First-principles data

r2SCAN gives monoclinic aluminium orthoborate in Cc a volume of 7.8 Å³ per atom. Experimentally, AlBO3 (R-3c) has a volume of 7.91 Å³/atom (diffraction).
PBEsol predicts that tetragonal WCo$_3$ in P4/mmm has a volume of 11.7 Å³ per atom. When WCo3 (P63/mmc) is measured, the volume is 11.69 Å³/atom (diffraction).
HSE06+D3 predicts that zinc-blende BeS in F-43m has a volume of 13.8 Å³ per atom.
rVV10 gives Ge2BiNbO6 in R3 a volume of 16.1 Å³ per atom.
LDA gives tetragonal ordered W$_{0.5}$Mo$_{0.5}$Pt$_2$ in P4/mmm a volume of 14.7 Å³ per atom.
r2SCAN predicts that Ba4HgSi in P21/m has a volume of 40.8 Å³ per atom.
r2SCAN+rVV10 gives orthorhombic Na$_3$I$_2$Cl in Immm a volume of 29.1 Å³ per atom.
r2SCAN predicts that Mg6InGa in P4/mmm has a volume of 21.1 Å³ per atom.
r2SCAN gives CdSiSb2 in I-42d a volume of 30.3 Å³ per atom.
r2SCAN+U+rVV10 gives KNiPdBr6 in C2 a volume of 29.9 Å³ per atom.
r2SCAN predicts that tetragonal CeCoGa$_5$ in P4/mmm has a volume of 17.7 Å³ per atom.
r2SCAN gives tetragonal BeMnO$_2$ in I$\bar{4}$2d (remark: not the ground state) a volume of 9.6 Å³ per atom.
r2SCAN gives Sr2Zn3Si in Cm a volume of 22.9 Å³ per atom.
r2SCAN predicts that La2CuSiN4 in C2/m has a volume of 14.7 Å³ per atom.
r2SCAN predicts that Heusler Fe$_2$MnSi has a volume of 10.8 Å³ per atom. In experiments on it, the volume is 10.92 Å³/atom (diffraction).
OFR2 predicts that hexagonal Zr$_2$S in P6$_3$/mmc has a volume of 20.0 Å³ per atom.